Measurements on Rb2UO4 (I4/mmm) find a formation enthalpy of -452 kcal/mol (298 K, solution-reaction calorimetry).
Task: estimate the r²SCAN result for rubidium uranate (I4/mmm).
Answer: formation energy per atom -2.8 eV atom⁻¹

Task: estimate the r2SCAN+rVV10 result for chalcopyrite cadmium silicon arsenide (I-42d).
Answer: mean effective mass m* of the heavier charge carrier 0.29 m₀

Q: What does GW (G0W0 from PBEsol) give for ordered In0.25Ga0.75Se (P3m1)?
A: The theoretical bandgap is 1.2 eV.

When MgY (Pm-3m) is measured, the shear modulus is 26.8 GPa (Voigt average from measured stiffnesses).
Q: What does r²SCAN give for CsCl-type MgY?
A: The shear modulus G is 26 GPa and the tensile modulus is 64 GPa.

Q: What does r2SCAN+D4 give for Ir3Se5I (Cm)?
A: The D_calc is 9.85 g/cm^3 and the E_hull (compound itself excluded from the hull) is 65 meV atom⁻¹.

Task: estimate the GGA-PBE result for Rh3La4Te4 (Imm2).
Answer: volume 27 Å³ per atom

Q: What does r2SCAN+rVV10 give for CuNa2Te2 (I4/mmm)?
A: The formation energy per atom is -0.6 eV atom⁻¹.

In the lab, LiNiO2 (R-3m) shows a band gap of 0.4 eV (powder).
Task: estimate the PBEsol+DMFT at 600 K, paramagnetic result for lithium nickel oxide (I4_1/amd) (double counting: following, kelvin: 600).
Answer: DMFT band gap in the paramagnetic phase 0.0 eV, largest persistent on-site moment along one axis in the paramagnetic DMFT solution 1.0 μB and largest DMFT instantaneous local moment m_inst along the spin quantisation axis 1.34 μB

Experimentally, unstrained Ta2C (P-3m1) has a volume of 13.77 Å³/atom (293 K, diffraction).
Q: What does GGA-PBEsol give for anti-CdI2-type tantalum hemicarbide ((0001) biaxial strain, ε = -1.5%)?
A: The volume is 13 Å³ per atom.

Task: estimate the optB88-vdW result for ordered Cs0.25Li0.75F (Pm-3m) (remark: doubtful).
Answer: harmonic mean of the directional hole effective masses 0.977 m₀

Q: What does rSCAN give for PdRu3 (Pm-3m) (remark: doubtful: it includes the strain energy of another functional's geometry)?
A: The formation energy per atom is 0.3 eV atom⁻¹.

As measured, FeF3 (Fd-3m) has an ordered moment of 3.32 μB (for Fe, by neutron scattering). As measured, FeF3 (R-3c) has a saturation magnetisation of 0.004 T (300 K).
Task: estimate the r2SCAN+U result for ReO3-type iron(III) fluoride (Pm-3m).
Answer: highest magnetic moment on any atom 4.08 μB, magnetic polarization J 0.00 T and energy of the lowest non-ferromagnetic order relative to the ferromagnetic state -175.4 meV per magnetic atom

Q: What does PBE+D4 give for ordered Rb0.75Na0.25Br (Pm-3m)?
A: The harmonic mean of the directional hole effective masses is 1.367 m₀.

Q: What does GGA-PBE give for LaThTc4 (P-3m1)?
A: The volume is 20 Å³ per atom.

Task: estimate the r²SCAN result for Nb6TlS8 (P-3).
Answer: net magnetic moment μ 0.0 μ_B/atom

Task: estimate the r²SCAN result for NiMn2Cr2Se6 (C2/m).
Answer: net magnetic moment μ 1.3 μ_B/atom